DFT results

According to PBEsol ΔSCF, scaled to measurement, barytocalcite Ba0.5Ca0.5CO3 has an estimated position of the lowest-energy 4f–5d absorption of trivalent cerium of 3.54 eV.
At the r2SCAN+U ΔSCF, scaled to measurement level, perovskite CsCaH3 (space group Pm-3m) shows an estimated position of the lowest-energy 4f–5d absorption of trivalent cerium of 2.39 eV.
According to r2SCAN+U ΔSCF, scaled to measurement, ordered Ba0.25Ca0.75Mg2N2 (space group P-3m1) has an estimated position of the lowest-energy 4f–5d absorption of trivalent cerium of 1.90 eV.